DFT results

According to r2SCAN+rVV10, melt-quenched amorphous 50Al₂O₃-50Ta₂O₅ (mol%) (remark: a learned potential made the glass; this method failed its lab check; its conductivities tend to be low) has a harmonic Allen-Feldman heat conductivity at 300 K of 0.757 W/m-K and a thermal diffusivity α at 300 K of 0.334 mm²/s.
At the DFT-r2SCAN level, YMg₂Ni₉ (space group R3̄m) shows a stiffness matrix element C11 of 246 GPa, a stiffness matrix element C12 of 108 GPa, a stiffness matrix element C13 of 87.7 GPa, a stiffness matrix element C33 of 279 GPa, a stiffness matrix element C44 of 67.8 GPa and a stiffness matrix element C14 of 11.5 GPa.
At the DFT-PBEsol level, CaCdHf₂O₆ (space group Imm2) shows a softest optical mode frequency at q = 0 (negative if unstable) of 66.14 cm⁻¹, an ε∞ (isotropic average) of 4.848 and an orientationally averaged refractive index in the long-wavelength limit of 2.202.
According to DFT-r2SCAN, Al₂CO (aluminium monoxycarbide) (space group P4̄m2) has an avg. on-site spring constant k of Al of 286 N/m, an avg. on-site spring constant k of C of 376 N/m and an avg. on-site spring constant k of O of 188 N/m.
According to PBEsol+DMFT, Bi on the Co site (site 1 of 2) in LiCoSO₄F (space group P1̄) (1 out of 4) has a largest persistent d-electron local moment in the paramagnet of 2.931 μ_B and a highest instantaneous on-site magnetic moment of the d electrons of 2.944 μ_B.
According to PBE+U, Ca₃Cr₂Si₃O₁₂ (space group Ia3̄d) has an aggregate shear modulus of 84.7 GPa, an effective isotropic Young modulus Y of 212 GPa, a polycrystalline Poisson's ratio ν of 0.252, an elastic modulus C11 of 274 GPa, an elastic modulus C12 of 76.5 GPa and an elastic modulus C13 of 76.5 GPa. As measured, it has a shear modulus of 92 GPa (uvarovite garnet), a C11 of 304 GPa (uvarovite, garnet, single crystal, 298 K) and a C12 of 91 GPa (uvarovite, garnet, single crystal, 298 K).
According to DFT-HSE06, a Tl substitutional on Ga in a-InGaZnO4 (mean over sites) (remark: this method missed its lab check; a learned potential made the glass; often inside a band) has an E_vert(-1→-2) referenced to the valence band maximum of 3.39 eV and a vertical (Franck–Condon) -1 → -2 transition level below the CBM of -0.66 eV.
At the r2SCAN+rVV10 level, NiS(101̄1) [R3m] deposited on MoO₂(101) [P4₂/mnm] shows a shortest film–substrate distance of 1.88 Å.
At the DFT-r2SCAN level, U₆Mn (space group I4/mcm) shows a density of states at the Fermi energy of 1.88 per eV per atom.
According to DFT-r2SCAN, Na₃Lu(CO₃)₃ (space group Ama2) has a Vzz(Lu) of -5.20 ×10²¹ V/m², a η of the EFG at Lu of 0.61, a Lu quadrupolar coupling constant CQ (absolute value) of 439 MHz and a highest Lu NQR frequency of 90.3 MHz.
At the r2SCAN+rVV10 level, Rb₂AgVS₄ (space group Fddd) (300 K) shows a median mean free path of heat-carrying phonons of 4.6 nm, a median speed of heat-carrying phonons of 1.5 km s⁻¹ and a κ-weighted median phonon relaxation time of 3.2 ps.
According to r2SCAN + SOC, hole carriers in MgPtAu₂O₄ (space group P2/m) (remark: The undoped crystal's own electrons and holes change the coefficient by 10 μV/K or more up to 10¹⁹ per cm³ at 300 K, up to 10¹⁹ at 600 K and up to 10²⁰ at 900 K, and the second set's often at heavier doping and lower temperature too. Those values hang on the gap, and on giving electrons and holes the same relaxation time. r2SCAN usually makes a gap too narrow. HSE06 gives these bands a gap of 0.75 eV) has a thermopower at 300 K for a doping level of 1e+18 cm⁻³ of 118 μV/K, a thermopower at 300 K for a doping level of 1e+19 cm⁻³ of 202 μV/K, a thermopower at 300 K for a doping level of 1e+20 cm⁻³ of 77 μV/K and a thermopower at 300 K for a doping level of 1e+21 cm⁻³ of 24 μV/K.
According to r2SCAN+U, Ti₂O₂(PO₄) (space group C2/m) has an electron density-of-states effective mass of 2.7 m_e, an effective density of states at the conduction band edge at 300 K of 1.1e+20 cm^-3, a separation between the lowest conduction band and the next one of the same spin of 0.27 eV, a hole effective mass mh* of 6.5 m_e, a density of states effective mass of holes of 8.3 m_e and an effective density of states in the valence band at 300 K of 6e+20 cm^-3.
At the r2SCAN+rVV10 level, melt-quenched amorphous 69.3HfO₂-30.7Sc₂O₃ (mol%) (remark: a learned potential made the glass; this method failed its lab check; its conductivities tend to be low) shows a thermal conductivity (Allen-Feldman, 600 K) of 1.05 W/m-K.
According to r2SCAN+U, FeAu₃O₆ (space group C2/m) (300 K) has a median mean free path of heat-carrying phonons of 55 nm, a median speed of heat-carrying phonons of 2.7 km s⁻¹ and a κ-weighted median phonon relaxation time of 19 ps.
According to r2SCAN+rVV10, In₄SiS₄ (space group Cc) has a formation energy from the elements of -0.54 eV/atom.
At the DFT-PBEsol level, Tl₂VSCl₅ (space group I4mm) (lattice parameters set to Tl₂TaSCl₅ values) shows a me* of 1.64 m_e.
At the DFT-PBEsol level, FeNi6B3 (space group P63mc) shows a formation energy from the elements of -0.28 eV/atom.
According to SCAN, KClF6 (space group R-3m) (+1.6% biaxial strain in the (11-20) plane) (remark: doubtful) has a me* of 2.09 m_e.
According to DFT-r2SCAN, DyRu₂Si₂ (space group I4/mmm) has a compression modulus of 163 GPa.
According to r2SCAN+rVV10, La₃Cu₂Te₇ (space group Ama2) has a plasma energy of 3.39 eV, a root mean square (RMS) electron velocity on the Fermi surface of 13.5 ×10⁵ m/s, a ρ·λ of 57.5 ×10⁻¹⁶ Ω m², a ħω_p,min of 0.13 eV, a max. plasma freq. of 5.88 eV and a product of resistivity and electron mean free path along the most favourable axis of 19.2 ×10⁻¹⁶ Ω m².
At the DFT-r2SCAN level, Ru₆AlSi₅ (space group Immm) shows a stiffness matrix element C11 of 425 GPa, a stiffness matrix element C12 of 146 GPa, a stiffness matrix element C13 of 248 GPa, a stiffness matrix element C22 of 523 GPa, a stiffness matrix element C23 of 146 GPa and a stiffness matrix element C33 of 423 GPa.
According to TM, B11 TiAu (biaxial ε∥ = +3%, (110) plane) has a volume per atom of 17.3 Å³ per atom. In experiments on unstrained TiAu (Pm-3m), the volume is 17.23 Å³/atom (diffraction).
At the DFT-r2SCAN level, Rh₃Te₂ (space group Ibam) shows a Rh 4d partial density of states at the Fermi level per eV per Rh atom of 0.80, a Te 5s partial density of states at the Fermi level per eV per Te atom of 0.045 and a Te 5p partial density of states at the Fermi level per eV per Te atom of 0.31.
At the DFT-r2SCAN level, CaTiO3 (space group P21/c) shows a volume per atom of 12.9 Å³ per atom. In experiments on CaTiO3 (Pnma), the volume is 11.17 Å³/atom (298 K, diffraction).
At the DFT-r2SCAN level, Sc5Pd4Ag (space group P4/mmm) shows a L* value of 70, a CIE 1976 a* coordinate of 9, a b* value of 23 and a colour coordinate C* (CIELAB) of 25.
According to DFT-r2SCAN, Fe₃SnGe (space group R3̄m) has an average volume of iron atoms by Bader partitioning of 11.9 Å³, an average volume of tin atoms by Bader partitioning of 22.5 Å³ and an average volume of germanium atoms by Bader partitioning of 18.2 Å³.
At the r2SCAN+U level, Mn₃Cr₂Si₃O₁₂ garnet shows an ω_max of 1013 cm⁻¹, an average phonon wavenumber of 443 cm⁻¹, a Debye temperature ΘD based on the mean phonon frequency ⟨ω⟩ of 849 K, a largest gap in the vibrational density of states (VDOS) of 170 cm⁻¹, a zero-point energy of 82.3 meV/atom and a constant-volume specific heat capacity at 298 K of 0.630 J/g·K.
At the r2SCAN with HSE06 band edges level, a missing O atom in MgPd₂PtO₆ (space group Cmmm) (Wyckoff site 8p, x = 0.21, y = 0.37, z = 0) shows a ZPL of the conduction-band-to-defect transition (initial charge state 0) of 0.33 eV, a reorganization energy for electron capture by the q = 0 defect of 0.11 eV, an average phonon energy for electron capture in charge state 0 of 41 meV, a Huang–Rhys factor S (lower bound, electron capture, q = 0) of 2.8, a classical barrier for nonradiative electron capture in the 0 charge state of 0.10 eV and a luminescence peak if a centre of charge 0 captures an electron radiatively of 0.21 eV.
According to r2SCAN+rVV10, Y₃Al₅O₁₂(110) [Ia3̄d] deposited on TiS₃(001) [P2₁/m] has a shortest film–substrate distance of 2.58 Å.
At the DFT-r2SCAN level, Li₂Cu₉NiGa₄S₁₆ (space group I4̄2m) (wavelength: 555, thickness: 200) shows a CIE a* of 27, a b* value of 4, a CIELAB chroma C*ab of 28, a flat-surface absorptance averaged over the solar spectrum of 58 %, a visible light transmission (VLT) at 200 nm film thickness of 10 % and a spectral bandwidth of optical hyperbolicity of 0.00 eV.
According to r2SCAN + SOC, SrAgScTe₃ (space group P2₁/m) (remark: The undoped crystal's own electrons and holes change the coefficient by 10 μV/K or more up to 10¹⁸ per cm³ at 600 K and up to 10¹⁹ at 900 K, and the second set's often at heavier doping and lower temperature too. Those values hang on the gap, and on giving electrons and holes the same relaxation time. r2SCAN usually makes a gap too narrow. HSE06 gives these bands a gap of 0.81 eV) has a σ/τ in the direction of maximum conductivity at zero doping and T = 300 K of 0.00039 ×10¹⁸ per Ω m s, a σ/τ in the direction of maximum conductivity at zero doping and T = 600 K of 0.080 ×10¹⁸ per Ω m s, a σ/τ in the direction of maximum conductivity at zero doping and T = 900 K of 0.59 ×10¹⁸ per Ω m s, an undoped σ/τ along the second-best conducting axis at 300 K of 0.00023 ×10¹⁸ per Ω m s, an undoped σ/τ along the second-best conducting axis at 600 K of 0.050 ×10¹⁸ per Ω m s and an undoped σ/τ along the second-best conducting axis at 900 K of 0.38 ×10¹⁸ per Ω m s.